Calculated properties

Formula	Symmetry	Case	Method	Remark	Result	observed
MnMoF6	P-1	-	r²SCAN+U	-	vibrational entropy (50 K) 20.0 J/(mol K); vibrational entropy (100 K) 64.0 J/(mol K); vibrational entropy (200 K) 144.8 J/(mol K); vibrational entropy (298 K) 207.2 J/(mol K); vibrational entropy (600 K) 333.6 J/(mol K); vibrational entropy (1000 K) 432.8 J/(mol K)	-
Sc4FeAu3	No. 123	-	r²SCAN	-	energy above hull 75 meV/atom; cohesive energy 4.51 eV/atom; states at Fermi level 0.82 per eV per atom; unenhanced Sommerfeld coefficient 15.52 mJ/(mol K²); density 9.19 g/cm³; formation energy with spin-orbit coupling -0.654 eV/atom	-
CoSb2	-	-	r²SCAN	-	volume change on forming from the elements -18.4 %; heat of formation -29.01 kJ/mol; energy above competing phases 9.6 kJ/mol; Young's modulus 178 GPa; bulk modulus 107 GPa; shear modulus 73 GPa	-
Ca7CuPt2O12	No. 5	-	r²SCAN	-	vibrational entropy (50 K) 24 J/(mol K); vibrational entropy (100 K) 108 J/(mol K); vibrational entropy (200 K) 299 J/(mol K); vibrational entropy (298 K) 462 J/(mol K); vibrational entropy (600 K) 801 J/(mol K); vibrational entropy (1000 K) 1071 J/(mol K)	-
SrVO2(PO4)	No. 14	-	r²SCAN	-	isochoric heat capacity (50 K) 25.2 J/(mol K); isochoric heat capacity (100 K) 64.8 J/(mol K); isochoric heat capacity (200 K) 120.6 J/(mol K); isochoric heat capacity (298 K) 153.0 J/(mol K); isochoric heat capacity (600 K) 197.1 J/(mol K); isochoric heat capacity (1000 K) 213.3 J/(mol K)	-
NiSi	No. 59	under +4.5% shear between [010] and [100]	PBEsol+DMFT	-	electronic heat capacity coefficient γ 1.418 mJ/(mol K²)	unstrained NiSi (Pnma): Sommerfeld coefficient = 1.73 mJ/(mol K²)
TaV2Sn	No. 123	-	r²SCAN	-	energy above hull 35 meV/atom; cohesive energy 5.25 eV/atom; states at Fermi level 0.75 per eV per atom; unenhanced Sommerfeld coefficient 7.08 mJ/(mol K²); density 10.15 g/cm³; formation energy with spin-orbit coupling -0.110 eV/atom	-
K2Na(CO3)(HCO3)·2H2O	No. 62	-	r²SCAN+rVV10	-	vibrational entropy (50 K) 32 J/(mol K); vibrational entropy (100 K) 106 J/(mol K); vibrational entropy (200 K) 230 J/(mol K); vibrational entropy (298 K) 324 J/(mol K); vibrational entropy (600 K) 531 J/(mol K); vibrational entropy (1000 K) 715 J/(mol K)	-
CaIrZn2	No. 63	-	r²SCAN	-	energy above hull 66 meV/atom; cohesive energy 3.43 eV/atom; states at Fermi level 0.45 per eV per atom; unenhanced Sommerfeld coefficient 4.20 mJ/(mol K²); density 7.98 g/cm³; formation energy with spin-orbit coupling -0.375 eV/atom	-
a-Al0.47Y0.26Si0.14B0.13O0.92N0.43	-	-	r²SCAN+rVV10	a learned potential made the glass	vibrational entropy at 300 K 1.78 k_B per atom; zero-point energy 91.3 meV/atom	-
Mo3Pt12Al	No. 123	-	PBEsol+DMFT	-	electronic heat capacity coefficient γ 82.22 mJ/(mol K²)	-
ScRhP	No. 189	-	PET-MAD, by thermodynamic integration	-	melting point by a universal potential 2109 K; heat of fusion by a universal potential 111.3 kJ/mol; change of volume on melting by a universal potential 11.6 %	-
Nb4Co2N	No. 227	-	r²SCAN	-	vibrational entropy (50 K) 10.5 J/(mol K); vibrational entropy (100 K) 51.1 J/(mol K); vibrational entropy (200 K) 130.9 J/(mol K); vibrational entropy (298 K) 189.0 J/(mol K); vibrational entropy (600 K) 303.1 J/(mol K); vibrational entropy (1000 K) 390.6 J/(mol K)	-
Fe2WCSn	No. 123	biaxially strained by +2% in the (001) plane	PBEsol+DMFT	-	electronic heat capacity coefficient γ 132.70 mJ/(mol K²)	-
Mo2Cu3Ga8	No. 220	-	r²SCAN	-	energy above hull 0.0 meV/atom; cohesive energy 3.71 eV/atom; states at Fermi level 0.27 per eV per atom; unenhanced Sommerfeld coefficient 8.2 mJ/(mol K²); density 7.41 g/cm³	-
AgC2N3	No. 152	-	r²SCAN+rVV10	-	vibrational entropy (50 K) 27.0 J/(mol K); vibrational entropy (100 K) 59.4 J/(mol K); vibrational entropy (200 K) 109.8 J/(mol K); vibrational entropy (298 K) 147.6 J/(mol K); vibrational entropy (600 K) 225.6 J/(mol K); vibrational entropy (1000 K) 291.0 J/(mol K)	-
TaW	No. 227	-	r²SCAN	-	vibrational entropy (50 K) 5.6 J/(mol K); vibrational entropy (100 K) 22.6 J/(mol K); vibrational entropy (200 K) 50.6 J/(mol K); vibrational entropy (298 K) 69.2 J/(mol K); vibrational entropy (600 K) 103.2 J/(mol K); vibrational entropy (1000 K) 128.6 J/(mol K)	-
Sc2Pt3Al9	No. 15	-	r²SCAN	-	energy above hull 36 meV/atom; cohesive energy 4.97 eV/atom; states at Fermi level 0.26 per eV per atom; unenhanced Sommerfeld coefficient 8.5 mJ/(mol K²); density 6.75 g/cm³; formation energy with spin-orbit coupling -0.863 eV/atom	-
TiV4Mo5	No. 123	-	r²SCAN	-	energy above hull 28 meV/atom; cohesive energy 5.25 eV/atom; states at Fermi level 0.91 per eV per atom; unenhanced Sommerfeld coefficient 21.3 mJ/(mol K²); density 8.35 g/cm³	-
CoNiPt2	No. 47	1/1 superlattice	PBEsol+DMFT	-	electronic heat capacity coefficient γ 48.28 mJ/(mol K²)	-
CoNiIr2	No. 8	-	r²SCAN	-	energy above hull 54 meV/atom; cohesive energy 5.87 eV/atom; states at Fermi level 1.17 per eV per atom; unenhanced Sommerfeld coefficient 11.00 mJ/(mol K²); density 16.56 g/cm³; formation energy with spin-orbit coupling 0.030 eV/atom	-
LaMg3Sb3	R-3	-	r²SCAN+rVV10	-	vibrational entropy (50 K) 35.7 J/(mol K); vibrational entropy (100 K) 98.7 J/(mol K); vibrational entropy (200 K) 196.0 J/(mol K); vibrational entropy (298 K) 260.4 J/(mol K); vibrational entropy (600 K) 378.7 J/(mol K); vibrational entropy (1000 K) 467.6 J/(mol K)	-
LaAg4Sn2	No. 136	-	r²SCAN	-	energy above hull 43 meV/atom; cohesive energy 3.43 eV/atom; states at Fermi level 0.44 per eV per atom; unenhanced Sommerfeld coefficient 7.21 mJ/(mol K²); density 8.56 g/cm³; formation energy with spin-orbit coupling -0.296 eV/atom	-
Nb12RuAu3	No. 47	-	r²SCAN	-	energy above hull 2 meV/atom; cohesive energy 6.02 eV/atom; states at Fermi level 1.13 per eV per atom; unenhanced Sommerfeld coefficient 42.6 mJ/(mol K²); density 10.67 g/cm³; formation energy with spin-orbit coupling -0.190 eV/atom	-